Within r2SCAN, UWB2 in Pnma is found to have a ΔHf of -0.34 eV/atom.

indium (In) in Fm-3m was studied in PBE, where its volume per atom equals 27.3 Å³/atom. When In (I4/mmm) is measured, the volume is 25.49 Å³/atom (diffraction).